Computed values

rock-salt TiC (Fm-3m), +2.4% biaxial strain in the (001) plane | DFT (r2SCAN) | resistivity at 300 K: 14.6 μΩ cm [measured: unstrained TiC (NaCl type, Fm-3m): resistivity = 60 μΩ cm]
Ca2MoO4 (C2/m) | constrained RPA (on PBEsol's bands without spin) | repulsion U in the frontier d bands by constrained RPA: 3.1 eV | Hund's coupling J in the frontier d bands by constrained RPA: 0.28 eV | ratio U/W of the frontier d bands by constrained RPA: 1.99 | ratio of the cost of moving an electron between two ions to its orbitals' spread by hopping: 1.94
trigonal Br₆LaNaSr (P3), temperature: 300 | DFT (r2SCAN) | lattice thermal conductivity in its best direction at 300 K by the Boltzmann equation in r2SCAN: 1.07 W/(m K) | mean lattice thermal conductivity with one isotope of each element at 300 K by the Boltzmann equation in r2SCAN: 0.84 W/(m K) | share of the heat-carrying phonons' scattering that is by four-phonon collisions at 300 K by the Boltzmann equation in r2SCAN: 10 % | free path beyond which half of the heat is carried at 300 K by the Boltzmann equation in r2SCAN: 5.9 nm
triclinic MgS₂O₇ (magnesium pyrosulfate) (P1̄) | DFT (PBE) | density: 2.35 g/cm³ | energy above competing phases: 8 meV/atom | cohesive energy: 4.58 eV/atom
AgGaSeS (Pmm2) | a calculation of effective masses (r2SCAN on HSE06's structure, without spin-orbit coupling) | mean hole mass: 0.71 mₑ | density-of-states mass of the electrons: 0.13 mₑ | electron mass in the lightest direction: 0.11 mₑ | electron mass in the heaviest direction: 0.19 mₑ | electrons' distance to the next band at their edge: 2.11 eV | density-of-states mass of the holes: 2.61 mₑ
tetragonal Si₂TaTi (P4/mmm) | DFT (PBEsol) | energy of formation: -0.31 eV per atom
rhombohedral Cl₃HOTl₄ (R3) | vdW-DF-cx | volume: 26.2 Å³ per atom
Ta2NbN3 (R32), +3.6% biaxial strain in the (0001) plane | MACE-MPA-0 (machine-learned potential) | volume: 11.5 Å³ per atom
CsAu3S2 (P-3m1) | hybrid DFT (HSE06) | calculated band gap: 2.62 eV
NaLiS (P4/nmm) | DFT (r2SCAN) | volume: 17.4 Å³ per atom
orthorhombic CaGeO₃ (calcium metagermanate) (Imma) | r2SCAN, averaged at 300 K | mean hole mass: 1.538 mₑ
orthorhombic PdSi₂Ti (Pmc2₁), (010)-oriented surface, 4.8 Å thick | DFT (r2SCAN) | surface electron affinity: 4.48 eV
SnTe2 (P-3m1) | DFT-LDA | volume: 29.3 Å³ per atom
Cd2GeSiAs4 (I-4), gap: HSE06, wavelength: 827, thickness: 500 | r2SCAN+rVV10 | calculated Kane energy of the transition across the least direct gap: 4.67 eV
tetragonal AgAl₃Te₅ (P4̄) | r2SCAN+rVV10 | volume: 30.7 Å³ per atom
2H-WSe2 (P63/mmc), +1.5% biaxial strain in the (0001) plane | PBE+D3(BJ) | static permittivity: 13.4 [measured: unstrained WSe2 (P63/mmc): static permittivity = 9 (along c)]
monoclinic Li₂Mn₃O₂Se₂ (P2₁/m) | DFT (r2SCAN) | energy of formation: -1.47 eV per atom
tetragonal ordered Zn₀.₅Hg₀.₅Se (P4̄m2) | DFT (PBEsol) | volume: 25.5 Å³ per atom
tetragonal ordered K₀.₂₅Li₀.₇₅I (I4̄2m) | DFT (r2SCAN) | density: 3.35 g/cm³ | energy above competing phases: 48 meV/atom | cohesive energy: 2.75 eV/atom
L12 NaPb₃ | DFT (r2SCAN) | density: 9.09 g/cm³ | energy above competing phases: -25 meV/atom | states at Fermi level: 0.50 per eV per atom
orthorhombic ClCuTe₂ (P2₁2₁2) | r2SCAN+rVV10 | volume: 28.4 Å³ per atom [measured: ClCuTe2 (P21/c): volume = 27.39 Å³/atom (diffraction)]
TiSiC2 (P-4m2), +1% biaxial strain in the (110) plane | DFT (PBE) | hole mass (harmonic mean over directions): 1.161 m_e
Ba2TbNbO6 (I4/m) | DFT (r2SCAN) (remark: 4f levels left out) | calculated band gap: 3.59 eV
hexagonal Os₃ReSc₂ (P6₃/mmc) | DFT (PBEsol) | volume: 16.4 Å³ per atom
zinc-blende indium(III) phosphide, under uniaxial strain of +1.5% in the [001] direction | DFT (PBEsol) | volume: 25.4 Å³ per atom [measured: unstrained InP (F-43m): volume = 25.03 Å³/atom (diffraction)]
hexagonal Cl₃LiTi (P6₃22) | r2SCAN+U (remark: the magnetic order is undecided) | net moment: 0.00 μB per atom
monoclinic CrGeLiO₄ (P2/m) | r2SCAN+U | net moment: 0.00 μB per atom
monoclinic ordered Ta₀.₅Nb₀.₅VO₅ (Pm), (100)-plane biaxial strain: -2.4% | hybrid DFT (HSE06) | calculated smallest direct gap: 3.694 eV
hcp rhenium, pressure: 7.5 GPa | rev-vdW-DF2 (remark: doubtful) | mean Fermi velocity: 5.170 10⁵ m/s
cubic Ag (elemental silver) (Fm3̄m) | PET-OMAD-S (machine-learned potential) | Poisson's ratio (Hill average): 0.339 | longitudinal speed of sound in a polycrystal: 3.930 km/s | transverse speed of sound in a polycrystal: 1.940 km/s | elastic Debye temperature: 254.2 K [measured: Poisson's ratio = 0.379 (298 K), longitudinal speed of sound = 3.65 km/s (polycrystal, 295 K), transverse speed of sound = 1.6 km/s (isotropic), Debye temperature = 210 K (fcc, at T near the Debye temperature, x-ray diffraction)]
rhombohedral Eu₃La₄Rh₄Te₅ (R3̄m) | DFT (PBE) | density: 7.15 g/cm³ | energy above competing phases: 14 meV/atom | cohesive energy: 4.88 eV/atom | states at Fermi level: 0.30 per eV per atom
HfNbN2 (C2/m) | PET-MAD-S 1.6 (machine-learned potential) | energy of formation: -1.65 eV per atom